First-principles data

compound, space group, system, measured, theory, remark, result
α-hafnium, -, -, -, PBEsol, -, "mean density of states in a window of roughly ±0.2 eV centred on E_F 0.797 states/eV per atom; average v_F 3.937 10⁵ m/s; isotropically averaged Drude plasma energy 4.239 eV; ω_p (basal plane) 4.147 eV; bare c-axis plasma frequency ω_p,c 4.418 eV; ρ_0λ averaged over transport directions 13.61 10⁻¹⁶ Ω m²"
BiCl3 (bismuth chloride), P63/m, -, -, r2SCAN, -, largest principal effective mass of holes 3.13 m₀; splitting between the top two valence bands at the VBM 0.00 eV; smallest splitting between the lowest and next conduction bands near the conduction band minimum 0.34 eV; minimum VB1–VB2 splitting over states near the VBM 0.00 eV; r2SCAN limited electron DOS effective mass 1.69 m₀
MgPdSi, P-62m, -, -, r2SCAN, -, density ρ 5.52 g cm⁻³; cohesive energy of the solid 3.97 eV per atom; DOS at the Fermi level 0.322 per eV per atom
Bi2ZnSrK2, R-3m, element: Sr, -, r2SCAN, -, minimum frequency of the Γ-point optical and cell-doubling zone-boundary phonons (r2SCAN) 17 cm-1
CsKS, P4/nmm, -, -, derived from G0W0 with the Bethe-Salpeter equation (from r2SCAN), -, theoretical distance of the optical gap E_opt from 3.1 eV 0.67 eV
Be3Cu4B3S10, C2, -, -, PBE, -, maximum atomic magnetic moment μ_max 0.10 μB; spontaneous magnetization 0.03 T; absolute spin polarisation at the Fermi level 29 %; FM stabilisation energy against the most favourable competing order 1 meV per magnetic atom
SrTiTa2S6, P-31m, -, -, r2SCAN, -, formation energy -1.52 eV per atom
MgNaAs, P4/nmm, -, "a = 4.422, c = 7.138 Å (diffraction)", PBEsol, -, unit-cell parameter a 4.382 Å; unit cell dimension c 7.113 Å; density ρ 2.972 g cm⁻³; mean nearest-neighbour distance 2.775 Å
Al2CuTi, P4/mmm, -, -, PBEsol, -, formation energy -0.40 eV per atom
NiZrAs, Pnma, -, -, HSE06, -, theoretical energy gap 0.00 eV
Li2CN2 (lithium cyanamide), P63/mmc, -, -, TASK, -, theoretical E_g^dir − E_g (TASK) 0.37 eV
Au2AgI3, P-421m, -, -, r2SCAN+rVV10, -, density ρ 7.68 g cm⁻³; energy relative to competing phases 16 meV per atom; cohesive energy of the solid 2.63 eV per atom
Li2BeF4 (FLiBe), Pnma, -, -, r2SCAN, -, density ρ 1.88 g cm⁻³; energy relative to competing phases 29 meV per atom; cohesive energy of the solid 4.80 eV per atom
Sr2CaF6, Immm, at 5 GPa, -, PBEsol, -, ε(0) 6.8
Eu2Si2O7, C2/m, -, -, the free ion's multiplets, -, free-ion μ_eff of the f ion at 300 K 3.1 μB
CuAgLu2Te4, P-4, -, -, r2SCAN+rVV10, -, formation energy -0.96 eV per atom
CuCrF5, P-1, -, -, r2SCAN+U, -, formation energy -2.50 eV per atom
Ga4P3As, P-4m2, -, -, PBEsol, -, "softest optical mode frequency at q = 0 (negative if unstable) 73.53 cm-1; directionally averaged lattice thermal conductivity κ_L at 300 K 40.99 W/mK; κ_L (⊥ c, 300 K) 44.39 W/mK; lattice thermal conductivity in the c direction at 300 K 34.19 W/mK; direction-averaged lattice contribution to the thermal conductivity at 300 K with every element isotopically pure 42.46 W/mK"
NiSi2, Fm-3m, at 5 GPa, -, LDA, -, theoretical energy gap 0.00 eV
CaSrNH, F-43m, -, -, PBE, -, density ρ 3.29 g cm⁻³; energy relative to competing phases 14 meV per atom; cohesive energy of the solid 3.45 eV per atom
TaNbC2, P-6m2, -, -, r2SCAN, -, density ρ 9.440 g cm⁻³; mean nearest-neighbour distance 2.133 Å; unit-cell parameter a 3.695 Å; unit cell dimension c 4.432 Å; mean bond length between the Nb site and its 4 nearest neighbours 2.154 Å
YPb2SbO6, C2/c, -, -, r2SCAN, -, magnetic moment 0.00 μB/atom
LiBC2O6, Pnn2, -, -, PBE0, -, theoretical energy gap 8.46 eV
VHfC, P4/nmm, -, -, r2SCAN, -, density ρ 10.03 g cm⁻³; cohesive energy of the solid 6.91 eV per atom; DOS at the Fermi level 0.39 per eV per atom
AlAsO3 (aluminum arsenite), R-3, -, -, r2SCAN, -, ion-clamped dielectric constant (r²SCAN) 3.32
ZrUK2O6, Fm-3m, -, -, LDA, -, formation energy -3.17 eV per atom
tetragonal bismuth oxide iodide, P4/nmm, -, -, r2SCAN+rVV10, -, magnetic moment 0.00 μB/atom
β-tin, -, ε_biax = +3% in the (001) plane, "Sn (β-Sn, I41/amd): highest zone-centre phonon 126.6 cm⁻¹ (Γ5 mode, zero-pressure value of fit to pressure data, Raman spectroscopy)", PBE, without LO-TO splitting, top zone-centre optical mode 111 cm-1
Zn2SSe, P3m1, -, -, Stillinger-Weber (force field), -, softest optical mode frequency at q = 0 (negative if unstable) 97.81 cm-1
TlKCs2F6, Fm-3m, -, -, r2SCAN, -, formation energy -2.69 eV per atom
Sc2Cs3Cl9, R-3c, -, -, HSE06, -, theoretical energy gap 5.40 eV
Al2GaInO6, R3, "neutral vacancy on the Al sublattice (site 2 of 2), 40-atom supercell", -, r2SCAN, -, total magnetic moment per cell 3 μB; maximum site-projected spin moment 0.420 μB